{"compound": "FeThCl6", "space_group": "C2/c", "method": "r2SCAN+U+rVV10", "hole mass (along a) [m_e]": 22}
{"compound": "tetragonal Ca₂AgGa₇", "space_group": "P-4m2, no. 115", "method": "r2SCAN meta-GGA", "volume [Å³ per atom]": 19.8}
{"compound": "La2Pd4SnSb3", "space_group": "P-4m2", "method": "r2SCAN meta-GGA", "plasma frequency [eV]": 3.77, "rms Fermi velocity [×10⁵ m/s]": 5.16, "resistivity times mean free path [×10⁻¹⁶ Ω m²]": 19.5, "lowest plasma frequency [eV]": 2.75, "highest plasma frequency [eV]": 4.19, "resistivity times mean free path along best axis [×10⁻¹⁶ Ω m²]": 16.1}
{"compound": "In₀.₅Ga₀.₅P–GaAs₀.₉₃₇₅Sb₀.₀₆₂₅ heterointerface on a (001) GaAs substrate", "method": "HSE06 + spin-orbit coupling", "electron barrier from the first layer into the second [eV]": -0.231, "hole barrier from the first layer into the second [eV]": -0.575, "computed first layer's gap [eV]": 1.940, "computed second layer's gap [eV]": 1.133}
{"compound": "tetragonal LiGaTe₂ (lithium gallium ditelluride)", "space_group": "I4/mcm, no. 140", "experimental value": "LiGaTe2 (I-42d): band gap 2.41 eV", "method": "HSE06 hybrid DFT", "computed band gap [eV]": 0.69}
{"compound": "MgNb2Rh3Sb3", "space_group": "Cc", "method": "r2SCAN meta-GGA", "mean Bader charge (Mg) [e]": 1.63, "mean Bader charge (Nb) [e]": 1.35, "mean Bader charge (Rh) [e]": -1.23, "mean Bader charge (Sb) [e]": -0.21}
{"compound": "monoclinic Hf₂TiNi₂Pd₂As₄", "space_group": "Pm, no. 6", "method": "r2SCAN meta-GGA", "elastic constant (C11) [GPa]": 203, "elastic constant (C12) [GPa]": 109, "elastic constant (C13) [GPa]": 94.9, "elastic constant (C22) [GPa]": 207, "elastic constant (C23) [GPa]": 109, "elastic constant (C33) [GPa]": 267}
{"compound": "orthorhombic Ga₃NAsSb", "space_group": "Imm2, no. 44", "system": "(010) face, 7.8-Å-thick slab", "method": "DFT (PBEsol)", "work function [eV]": 3.90}
{"compound": "Ni4Pt4Cu", "space_group": "I4/mmm", "system": "+3% biaxial strain in the (110) plane", "method": "DFT (PBEsol)", "magnetic moment [μB per atom]": 0.40}
{"compound": "Mg4Pd3Cu", "space_group": "Fmmm", "method": "DFT (PBEsol)", "density of states within about 0.4 eV of the Fermi level [states/eV per atom]": 0.352}
{"compound": "rhombohedral Mg₃Zn₇Al₂", "space_group": "R-3m, no. 166", "method": "r2SCAN meta-GGA", "elastic constant (C11) [GPa]": 118, "elastic constant (C12) [GPa]": 56.2, "elastic constant (C13) [GPa]": 48.1, "elastic constant (C33) [GPa]": 129, "elastic constant (C44) [GPa]": 24.9, "elastic constant (C14) [GPa]": 6.4}
{"compound": "orthorhombic Ge₄TeSe₃", "space_group": "Pmn2₁, no. 31", "system": "p-type transport", "method": "HSE06 + spin-orbit coupling", "highest power factor over relaxation time (with a coefficient of at least 100 microvolt per K, 300 K) [×10¹⁰ W/(m K² s)]": 21}
{"compound": "monoclinic LaYO₃ (lanthanum yttriate)", "space_group": "P2₁/m, no. 11", "system": "at a temperature of 600 K", "method": "r2SCAN meta-GGA", "lattice thermal conductivity within one 100 nm grain (a) [W/(m K)]": 1.7, "lattice thermal conductivity within one 100 nm grain (b) [W/(m K)]": 2.8, "lattice thermal conductivity within one 100 nm grain (c) [W/(m K)]": 2.0}
{"compound": "hexagonal Ba₂(HF)₃(AsF₆)(BF₄)₂F", "space_group": "P6₃/mmc, no. 194", "method": "r2SCAN shifted to the HSE06 gap", "refractive index at long wavelengths": 1.37, "electronic permittivity": 1.88, "refractive index at 589 nm": 1.38, "birefringence at long wavelengths": 0.010, "birefringence at 589 nm": 0.011, "Abbe number": 120}
{"compound": "tetragonal Fe₃RuIr₁₂", "space_group": "P4/mmm, no. 123", "method": "r2SCAN meta-GGA", "sizes of spin moments (with spin-orbit coupling, Fe) [μB]": 3.24}
{"compound": "orthorhombic LiLa₂O₃H", "space_group": "Immm, no. 71", "system": "+4.5% [100]/[010] shear strain", "method": "MS-PBEl", "electron effective mass [electron masses]": 0.66}
{"compound": "monoclinic Sn₄Ge₂Se₃Te₃", "space_group": "P2/m, no. 10", "system": "ε_biax = +1% in the (001) plane", "method": "r2SCAN meta-GGA", "energy relative to the unstrained cell [meV/atom]": 1.223, "mean in-plane stress, positive in tension [GPa]": 0.768}
{"compound": "α-zinc pyrovanadate", "method": "r2SCAN meta-GGA", "mean linear thermal expansion (100 K) [ppm/K]": -1.2, "mean linear thermal expansion (200 K) [ppm/K]": 0.4, "mean linear thermal expansion (300 K) [ppm/K]": 1.5, "mean linear thermal expansion (400 K) [ppm/K]": 2.1, "mean linear thermal expansion (500 K) [ppm/K]": 2.5, "mean linear thermal expansion (700 K) [ppm/K]": 2.9}
{"compound": "orthorhombic GaCr₃N₂", "space_group": "Cmcm, no. 63", "method": "r2SCAN meta-GGA", "resistivity times mean free path along worst axis [×10⁻¹⁶ Ω m²]": 76.3}
{"compound": "NdCoC2", "space_group": "Cc", "method": "r2SCAN meta-GGA", "density [g/cm³]": 7.31, "energy above competing phases [meV/atom]": -90, "states at Fermi level [per eV per atom]": 0.15}
{"compound": "Ti2Pt15Sn3", "space_group": "R-3m", "method": "r2SCAN meta-GGA", "logarithmic mean energy of the phonons that couple in r2SCAN [meV]": 8.4, "product of λ and the phonons' mean square energy [meV²]": 26}
{"compound": "trigonal NbS (niobium(II) sulfide)", "space_group": "P3m1, no. 156", "system": "Ga_Nb, substituted fraction x = 1/18", "method": "DFT (PBEsol)", "substitution energy [eV]": 2.32}
{"compound": "tetragonal CuMg₃₀CrO₃₂", "space_group": "P4/mmm, no. 123", "method": "r2SCAN+U", "mean Bader basin volume (Cu) [Å³]": 10.4, "mean Bader basin volume (Mg) [Å³]": 4.5, "mean Bader basin volume (Cr) [Å³]": 7.7, "mean Bader basin volume (O) [Å³]": 13.9}
{"compound": "rhombohedral Mg₃Ga₂S₆", "space_group": "R3, no. 146", "system": "temperature: 300", "method": "Boltzmann equation in PET-MAD, on a structure that the potential relaxed and DFT didn't", "share of the lattice thermal conductivity that is tunnelling between modes at 300 K by the Boltzmann equation in a learned potential [%]": 2.07, "share of the heat-carrying phonons' scattering that is by four-phonon collisions at 300 K by the Boltzmann equation in a learned potential [%]": 6.3, "free path beyond which half of the heat is carried at 300 K by the Boltzmann equation in a learned potential [nm]": 94.6, "lattice thermal conductivity along a at 300 K by the Boltzmann equation in a learned potential [W/(m K)]": 6.72, "lattice thermal conductivity along b at 300 K by the Boltzmann equation in a learned potential [W/(m K)]": 6.72, "lattice thermal conductivity along c at 300 K by the Boltzmann equation in a learned potential [W/(m K)]": 6.77}